DFT results

| Formula | Space group | System | observed | Method | Cell volume per atom [Å³ per atom] |
|---|---|---|---|---|---|
| Ba6Os2ON6 | R-3 | - | - | r²SCAN | 21.8 |
| RuPdGa2 | P4/mmm, #123 | - | - | r²SCAN | 13.9 |
| Lu2Sc2O4(OH)2Se | R3m, #160 | - | - | vdW-DF-cx | 12.3 |
| Ba3Au4Bi4 | Immm, #71 | - | - | r2SCAN+rVV10 | 31.1 |
| Na3GaVO4 | P3m1 | - | - | r²SCAN | 12.1 |
| Ca4AsSe2I | P2/m, #10 | - | - | r2SCAN+rVV10 | 27.7 |
| MoFe4Ir15 | P4/mmm, #123 | - | - | r²SCAN | 13.9 |
| W3VMn8 | P3m1, #156 | (0001) in-plane biaxial strain of +2.4% | - | PET-MAD-S 1.6 (machine-learned potential) | 12.1 |
| BaIr3Ge2 | P6/mmm, #191 | - | - | r²SCAN | 18.4 |
| CaAl2Si2 | P-3m1, #164 | - | volume 21.11 Å³/atom (diffraction) | r²SCAN | 21.1 |
| Mn16AlGe12 | Cm | - | - | GGA-PBE | 13.8 |
| Rb3Mn2I2Br5 | I4/mmm, #139 | - | - | r2SCAN+U+rVV10 | 33.8 |
| KAuPSe3 | C2/m, #12 | -1.2% uniaxial deformation along [100] | - | MACE-MPA-0 (machine-learned potential) | 28.1 |
| orthorhombic KNbO3 | - | - | volume 12.94 Å³/atom (diffraction) | HSE | 13.0 |
| Li10Fe6V(PO4)8 | P1 | - | - | r2SCAN+U | 10.3 |
| La3Zn2Ga | P4/mmm, #123 | (100) in-plane biaxial strain of +1.5% | - | r2SCAN+SOC | 27.0 |
| In6P2As3Sb | P2/m, #10 | - | - | r²SCAN | 23.1 |
| Y2Bi4O8Te | P42/mcm, #132 | - | - | r2SCAN+rVV10 | 20.6 |
| RbHI | C2/m, #12 | - | - | r2SCAN+rVV10 | 38.2 |
| MnFeCo3Ni3 | Amm2, #38 | - | - | PET-OMat-S (machine-learned potential) | 11.1 |
| MgH2Se2O8 | P21/c, #14 | - | volume 12.22 Å³/atom (diffraction) | r²SCAN | 12.3 |
| BaCo2P2 | I4/mmm | - | - | r²SCAN | 17.9 |
| CsDyCdSe3 | Cmcm, #63 | - | volume 31.00 Å³/atom (153 K, diffraction) | BEEF-vdW | 33.4 |
| AgRhS2 | R3m, #160 | - | - | r2SCAN+rVV10 | 17.9 |
| Sr3CaO4 | Pm-3m, #221 | - | - | rigid-ion Morse (force field) | 16.2 |
| Li3AuI4 | Pmn21, #31 | - | - | r2SCAN+rVV10 | 32.1 |
| TiTaFe2Ir2Al2 | P-4m2, #115 | - | - | r²SCAN | 13.8 |
| AgAl2 | Fm-3m, #225 | - | - | r²SCAN | 18.4 |
| C12H10N2O4SZn | C2/c, #15 | - | - | r2SCAN+rVV10 | 9.9 |
| LiNO2·H2O | P21/c, #14 | - | volume 10.53 Å³/atom (diffraction) | r2SCAN+D4 | 9.9 |
| V2Mo3O14 | Pc | - | - | r2SCAN+U | 13.2 |
| ErCo3Ga2 | P6/mmm, #191 | - | - | r²SCAN | 14.6 |